formula & symmetry & system & functional & remark & result & experiment \\
\hline
Hf2B3C & Imm2 & - & MN15-L & - & electronic DOS in a window of about ±0.2 eV centered on the Fermi energy 0.268 states/eV per atom & - \\
C15 LuIr2(110)/ferroelectric orthorhombic ZrO2(110) stack, lattice match 2 & - & - & r2SCAN+rVV10 & this method failed a lab check: work of separation & ideal work of separation 2.50 J/m2 & - \\
2H-MoS2 & P6_3/mmc & Re–Cl complex (Re_Mo–Cl_S) & HSE & shallow levels aren't counted & highest stable q 2 e; lowest stable net charge 0 e & - \\
wurtzite ZnTe & P63mc & -1.2% biaxial strain in the (10-10) plane & DD-r2SCANH & - & calculated VBM–CBM gap 2.6 eV & ZnTe (P63mc): band gap = 2.3 eV (nanostructure, micro-photoluminescence of single nanowires at room temperature) \\
C8H9CuN5O3S & P-1 & - & r2SCAN+rVV10 & - & energy above hull (E_hull) 383 meV per atom; crystal binding energy relative to isolated atoms 4.62 eV per atom; calculated density 1.96 g/cc & - \\
diopside (CaMgSi2O6) & - & 600 K & r²SCAN & - & lattice thermal conductivity (κ_l) along [100] 3.6 W/(m K); b-axis lattice thermal conductivity 3.2 W/(m K); c-axis lattice thermal conductivity 5.8 W/(m K) & - \\
SrPtGe3 & I4mm & - & LDA & - & E_form -0.7 eV per atom & - \\
Fe14CoGa & Cmmm & - & r²SCAN & - & calculated density 8.02 g/cc; energy above the convex hull of competing phases 6 meV per atom; crystal binding energy relative to isolated atoms 4.62 eV per atom; density of states at the Fermi energy 0.45 per eV per atom & - \\